Simulation summary

We ran r²SCAN on Pd6BiSe2 [I4mm] and found that its DOS(EF) is 0.64 per eV per atom. When CaGe(PO₄)₂ [C2/c, no. 15] is calculated with r²SCAN, the electric field gradient (EFG) Vzz at calcium nuclei is -2.47 ×10²¹ V/m², the asymmetry parameter of the electric field gradient at Ca is 0.60, the Ca quadrupolar coupling constant CQ (absolute value) is 2.44 MHz, the position of the highest-frequency peak in the calcium NQR spectrum is 0.503 MHz, the electric field gradient (EFG) Vzz at germanium nuclei is -5.42 ×10²¹ V/m² and the asymmetry parameter of the electric field gradient at Ge is 0.56. When Fe₂Co₄AlGa [P4/nmm, no. 129] ((2,2) superlattice) is calculated with PBEsol+SOC, the D(E) averaged from about 0.4 eV below to about 0.4 eV above EF is 0.513 states/eV per atom, the highest spin moment of any atom is 2.739 Bohr magnetons and the magnitude of the largest atomic orbital magnetic moment is 0.052 Bohr magnetons. We ran r²SCAN on La₄Fe₃IrSi₄ [P4̄m2, no. 115] and found that its La 5d partial density of states at the Fermi level per eV per La atom is 0.86, its La 4f partial density of states at the Fermi level per eV per La atom is 0.083, its Fe 3d partial density of states at the Fermi level per eV per Fe atom is 0.92, its Ir 5d partial density of states at the Fermi level per eV per Ir atom is 0.16 and its Si 3p partial density of states at the Fermi level per eV per Si atom is 0.17. We ran r²SCAN on Fr₂MnI₂Cl₄ [I4/mmm, no. 139] (under biaxial strain of +1% in the (001) plane) and found that its cell volume per atom is 35 A^3/atom. We ran r²SCAN on YMn₃B₂ [P6/mmm, no. 191] and found that its unscreened Drude plasma energy is 3.69 eV, its unscreened plasma energy (minimum over polarisation directions) is 2.65 eV, its lowest-energy plasmon is 13.75 eV, its solar absorptance at zero transmittance is 47 %, its visible light transmittance of a 10 nm film is 26 % and its spectral width of the indefinite-permittivity range is 0.00 eV. When Ba₂ThMoO₆ [I4/m, no. 87] is calculated with r2SCAN+U, the energy offset ΔE to the next same-spin valence band is 0.00 eV. When a La contact to GaSb(100) is calculated with r2SCAN with HSE06 band edges (remark: this method failed a lab check: a barrier's change between two contacts on one III–V crystal; this method failed a lab check: a barrier's change between two nitrides or other such compounds on Si or Ge), the Schottky barrier height for electrons is 0.05 eV and the Schottky barrier height for holes is 0.49 eV. When Be [P6₃/mmc, no. 194] is calculated with RPBE, the bulk elastic modulus is 119 GPa. In the lab, Be (P63/mmc) shows a bulk modulus of 115 GPa (hcp, powder, 300 K, X-ray diffraction under compression). When Y₂NICl₂ [C2/m, no. 12] is calculated with r2SCAN+rVV10, the calculated band gap is 2.2 eV. When GaP₃O₉ [P2₁/c, no. 14] is calculated with r²SCAN, the shear modulus G is 40.5 GPa, the modulus of elasticity is 98.3 GPa, the Poisson's ratio σ is 0.21, the D_calc is 2.70 g/cm3, the inverse volume compressibility is 56.0 GPa and the universal anisotropy index A^U is 0.28. When Hf₂MoO₆ [P1̄, no. 2] is calculated with r2SCAN+U, the Hf 5d orbital occupancy per atom is 1.7, the occupied Hf 5d band center relative to the valence band maximum is -4.88 eV, the Mo 4d orbital occupancy per atom is 3.7, the occupied Mo 4d band center relative to the valence band maximum is -3.60 eV, the O 2p orbital occupancy per atom is 4.9 and the occupied O 2p band center relative to the valence band maximum is -3.85 eV.